Simulation summary

* Rb3Dy2YS6 (C2/m): r2SCAN+rVV10 (remark: 4f levels left out) E_hull 0.0 meV atom⁻¹, density 4.44 g/cm^3
* Ba2Mn2F11 (P32): r2SCAN+U shifted to the HSE06 gap direct optical absorption onset E_onset at 1 μm⁻¹ 2.84 eV, calculated optical absorption onset relative to Eg 0.00 eV, direct optical absorption coefficient α at λ = 589 nm 0.00 per μm, ideal solar cell efficiency for a 0.5 μm thick absorber with direct absorption only 5.7 %
* CuPdO2 (Pmna), temperature: 300 K: r2SCAN cubic-to-harmonic force ratio in percent at classical thermal displacements 16, % of heat-carrying phonon scattering from 4ph processes 10, 100 × κC/(κP + κC) 0.00
* Ca2IrPd3Si4 (P-4m2): r2SCAN modulus of rigidity (G) 51.3 GPa, modulus of elasticity 135 GPa, Poisson's coefficient ν 0.32, density 6.83 g/cm^3, bulk modulus 124 GPa, universal anisotropy factor AU 0.24
* Ti3CSe3 (P21/m): r2SCAN (remark: metallic, and in good metals electrons carry most of the heat) bulk/shear modulus ratio 1.21, P-wave velocity VP 4.99 km/s, transverse sound velocity 3.12 km/s, Debye-averaged speed of sound 3.44 km/s, Debye characteristic temperature 398 K, κph,min 0.94 W/(m K)
* β-MgAgSb (P4/nmm), +0.75% biaxial strain in the (100) plane: HSE06 lowest zone-centre optic mode frequency (negative when imaginary) 43.97 cm⁻¹
* Hf6NbRh5 (Immm): r2SCAN average Bader charge of Hf 1.45 e, average Bader charge of Nb -0.53 e, average Bader charge of Rh -1.63 e
* Sc2Pd6Pt (Fmmm): r2SCAN imaginary dielectric function ε2 (interband only) at 0.5 eV 43, imaginary dielectric function ε2 (interband only) at 0.75 eV 36, imaginary dielectric function ε2 (interband only) at 1 eV 22, imaginary dielectric function ε2 (interband only) at 1.25 eV 18, imaginary dielectric function ε2 (interband only) at 1.5 eV 24, imaginary dielectric function ε2 (interband only) at 2 eV 24
* Ra2P7I (P21/m): r2SCAN+rVV10 E_f -0.85 eV atom⁻¹
* Ba3SrCa4Re8O24 (Pmm2): HSE06 calculated E_gap 2.49 eV
* chalcopyrite MgSnAs2 (I-42d), at 600 K: r2SCAN+rVV10 lattice thermal conductivity κL 5.8 W/(m K), isotopically pure lattice thermal conductivity 5.8 W/(m K), κ_lat (grain size 100 nm) 2.9 W/(m K), thermal diffusivity α (lattice only) 3.9 mm²/s, CV 1.49 MJ/(m³ K), Cv-weighted anharmonic phonon linewidth as % of frequency 2.0
* RuAl2B2 (P4/mbm): r2SCAN single-crystal elastic constant C33 394.7 GPa, single-crystal elastic constant C44 72.76 GPa, Poisson's ratio (Voigt–Reuss–Hill average) 0.263, polycrystalline longitudinal sound velocity 8.243 km/s, transverse sound velocity vt of the polycrystalline aggregate 4.676 km/s, Debye temperature from elastic wave velocities 711.1 K
* Ba4RhPd (P21/c): r2SCAN NN Ba–Rh separation 3.03 angstrom, NN Ba–Pd separation 3.16 angstrom
* RbNaZn2P2 (P-3m1), O on the P site, defect formation energy minimized over growth conditions: r2SCAN with HSE06 band edges defect formation energy at mid-gap 2.49 eV
* LuAgTe2 (P-3m1): r2SCAN+rVV10 shifted to the HSE06 gap calculated optical absorption onset relative to Eg 0.76 eV, direct optical absorption onset E_onset at 10 μm⁻¹ 2.17 eV, direct optical absorption coefficient α at λ = 589 nm 8.2 per μm, ideal solar cell efficiency for a 0.5 μm thick absorber with direct absorption only 12.2 %
* Fe21Ga7O40 (C2): r2SCAN+U lowest energy among non-FM spin configurations, referenced to FM -108.3 meV per magnetic atom
* chalcopyrite zinc tin phosphide, temperature: 300, mass of: P, mass: 74.9: Boltzmann equation in r2SCAN+rVV10, with P's mass set to 74.9 average lattice thermal conductivity at 300 K (BTE, r2SCAN) with the atomic mass of one element changed 23.04 W/(m K), lattice thermal conductivity along the most conductive direction at 300 K (BTE, r2SCAN, atomic mass of one element changed) 23.69 W/(m K), minimum over directions of the lattice thermal conductivity κl at 300 K from r2SCAN Boltzmann transport with mass substitution on one element 22.71 W/(m K), κ_lat anisotropy ratio (max/min) at 300 K from the r2SCAN phonon BTE with mass substitution on a single element 1.04, κ_lat (avg., isotopically pure, 300 K, r2SCAN-BTE, mass of one element modified) 23.83 W/(m K), mean relative phonon linewidth at 300 K (BTE, r2SCAN, one element's mass changed) 0.75 %
* lead selenide (Cmcm): r2SCAN+rVV10 electron effective mass m* 0.21 m_0 [measured: PbSe (Fm-3m): electron mass 0.3 m_e (average weighted mass)]
* Hf5CN4 (10-11) (R-3m), top layer half a layer of Hf, then N, Hf, N, Hf and C: r2SCAN direction-averaged surface stress (tensile positive) -0.6 N/m
* FeAs4 (110) (C2/m), 10.5 Å thick: PBEsol+DMFT largest paramagnetic-state d-shell local moment at long times 0.483 μ_B, max. d-shell μ_inst 1.723 μ_B, quasiparticle mass renormalisation 1.347
* calcium zirconium selenide (R-3): r2SCAN E_f -1.81 eV atom⁻¹
* YFeO4 (I41/amd): r2SCAN + spin-orbit coupling O orbital moment for magnetization along the c axis 0.001 μ_B, orbital magnetic moment of oxygen with spins along the a axis 0.003 μ_B
* Ta2Be (I4/mcm): r2SCAN E_f -0.19 eV atom⁻¹
* Hf2MoIn (Cmmm): r2SCAN density of states within about 0.4 eV of the Fermi energy 0.516 states/eV per atom
* Cs2LiHg3F12 (R-3): HSE06 calculated E_gap 2.30 eV
* YPdAg (I4mm): r2SCAN NN Y–Ag separation 2.93 angstrom, NN Y–Pd separation 2.95 angstrom
* AgInSiSe4 (101) (I-4): r2SCAN+rVV10 surface energy 0.54 J m-2
* Bi2Se2Te (R3m), +3% biaxial strain in the (0001) plane: GFN1-xTB (tight binding) V/N 27.5 Å³ per atom [measured: unstrained Bi2Se2Te (R-3m): volume 29.43 Å³/atom (diffraction)]
* LiFeGe2O6 (C2/c): r2SCAN+U electron effective mass m* 47.00 m_0
* BaPdBiSb (Cmcm): r2SCAN+rVV10 density of states at the Fermi energy including spin-orbit interaction 0.31 per eV per atom
* La3In2Sn (P-3m1): r2SCAN (remark: metallic, and in good metals electrons carry most of the heat) bulk/shear modulus ratio 4.61, P-wave velocity VP 3.13 km/s, transverse sound velocity 1.28 km/s, Debye-averaged speed of sound 1.45 km/s, Debye characteristic temperature 137 K, κph,min 0.32 W/(m K)
* chalcopyrite CuGaS2 (I-42d), (101) surface: r2SCAN surface energy 0.59 J m-2